We ran r²SCAN+U on Fe3O4 (I41/amd) and found that its shear modulus is 61 GPa and its E-modulus is 165 GPa. Experiment gives Fe3O4 (Fd-3m) a shear modulus of 55.5 GPa (ultrasonic interferometry in a multi-anvil press). Experiment gives Fe3O4 (magnetite, Fd-3m) a Young's modulus of 219 GPa (mineral average). We ran DFT-r2SCAN on Mg2TeO5 (Cmcm) and found that its shear modulus is 67 GPa and its E-modulus is 172 GPa. We ran DFT-r2SCAN on Sc2GeS (R-3m) and found that its shear modulus is 51 GPa and its E-modulus is 129 GPa. When Ba4As2Te (I41/amd) is calculated with r²SCAN+rVV10, the shear modulus is 9.2 GPa, the E-modulus is 24.3 GPa, the transverse contraction ratio is 0.32, the density is 4.59 g/cm3, the inverse volume compressibility is 20.8 GPa and the universal anisotropy is 0.92. We ran DFT-r2SCAN on CuRh2Y2 (Immm) and found that its shear modulus is 34.3 GPa, its E-modulus is 93.6 GPa, its transverse contraction ratio is 0.37, its density is 7.71 g/cm3, its inverse volume compressibility is 116 GPa and its universal anisotropy is 0.72. When Sn3RuNd (Pm-3n) is calculated with DFT-r2SCAN, the shear modulus is 39.6 GPa, the E-modulus is 105 GPa, the transverse contraction ratio is 0.32, the density is 8.61 g/cm3, the inverse volume compressibility is 97.5 GPa and the universal anisotropy is 0.00. We ran DFT-PBEsol on Mg4HfSn(CN2)2N4 (P2/m) and found that its shear modulus is 40 GPa and its E-modulus is 109 GPa. When Mo2FeTlO8 (Pnma) is calculated with r²SCAN+U+rVV10, the shear modulus is 28 GPa and the E-modulus is 61 GPa. When SnTi4Si3 (P21/m) is calculated with DFT-r2SCAN, the shear modulus is 78 GPa and the E-modulus is 196 GPa. We ran DFT-r2SCAN on Mg6RhPd5 (Cmmm) and found that its shear modulus is 34.1 GPa, its E-modulus is 92.7 GPa, its transverse contraction ratio is 0.36, its density is 7.00 g/cm3, its inverse volume compressibility is 108 GPa and its universal anisotropy is 4.5. We ran DFT-r2SCAN on V4Cr3Ru (Pmmm) and found that its shear modulus is 88.9 GPa, its E-modulus is 225 GPa, its transverse contraction ratio is 0.26, its density is 7.43 g/cm3, its inverse volume compressibility is 158 GPa and its universal anisotropy is 0.60. When GaCu3S4 (I-42m) is calculated with DFT-r2SCAN, the shear modulus is 27 GPa and the E-modulus is 72 GPa. We ran DFT-r2SCAN on In2Ti4CN (P-3m1) and found that its shear modulus is 102 GPa, its E-modulus is 248 GPa, its transverse contraction ratio is 0.21, its density is 6.32 g/cm3, its inverse volume compressibility is 144 GPa and its universal anisotropy is 0.01. We ran DFT-r2SCAN on ZrHfC2 (P4/mmm) and found that its shear modulus is 184 GPa, its E-modulus is 438 GPa, its transverse contraction ratio is 0.19, its density is 9.54 g/cm3, its inverse volume compressibility is 238 GPa and its universal anisotropy is 0.01. When Ga2ZnO4 (Imma) is calculated with DFT-r2SCAN, the shear modulus is 87.8 GPa, the E-modulus is 231 GPa, the transverse contraction ratio is 0.31, the density is 6.22 g/cm3, the inverse volume compressibility is 205 GPa and the universal anisotropy is 0.57. In the lab, Ga2ZnO4 (Fd-3m) shows a Young's modulus of 227 GPa (polycrystal). In the lab, Ga2ZnO4 (spinel, Fd-3m) shows a density of 6.17 g/cm³ (single crystal) and a bulk modulus of 233 GPa. When Al3GaSb2As2 (P-4m2) is calculated with r²SCAN+rVV10, the shear modulus is 38 GPa and the E-modulus is 96 GPa. When Pt3Ni2 (R-3m) is calculated with DFT-r2SCAN, the shear modulus is 95.0 GPa, the E-modulus is 251 GPa, the transverse contraction ratio is 0.32, the density is 16.9 g/cm3, the inverse volume compressibility is 230 GPa and the universal anisotropy is 0.57. We ran DFT-r2SCAN on ZnNi4Zr (F-43m) and found that its shear modulus is 77.7 GPa, its E-modulus is 205 GPa, its transverse contraction ratio is 0.32, its density is 8.60 g/cm3, its inverse volume compressibility is 188 GPa and its universal anisotropy is 0.21. We ran DFT-r2SCAN on AlCo3Fe2 (Cmmm) and found that its shear modulus is 123 GPa and its E-modulus is 307 GPa. We ran r²SCAN+rVV10 on In3ZrF7 (P1) and found that its shear modulus is 12.1 GPa, its E-modulus is 30.5 GPa, its transverse contraction ratio is 0.26, its density is 4.90 g/cm3, its inverse volume compressibility is 21.0 GPa and its universal anisotropy is 1.7. When ZnAuCa2 (Amm2) is calculated with DFT-r2SCAN, the shear modulus is 17.1 GPa, the E-modulus is 45.2 GPa, the transverse contraction ratio is 0.33, the density is 5.54 g/cm3, the inverse volume compressibility is 42.6 GPa and the universal anisotropy is 0.32. When Ba5(BO3)3Cl (C2221) is calculated with DFT-r2SCAN, the shear modulus is 24 GPa and the E-modulus is 64 GPa. We ran DFT-r2SCAN on Cu2TbLiP2 (P-3m1) and found that its shear modulus is 62.8 GPa, its E-modulus is 154 GPa, its transverse contraction ratio is 0.23, its density is 6.55 g/cm3, its inverse volume compressibility is 89.8 GPa and its universal anisotropy is 1.4. We ran r²SCAN+rVV10 on Nd2BC (C2/m) and found that its shear modulus is 26.5 GPa, its E-modulus is 67.9 GPa, its transverse contraction ratio is 0.28, its density is 5.96 g/cm3, its inverse volume compressibility is 47.5 GPa and its universal anisotropy is 2.9.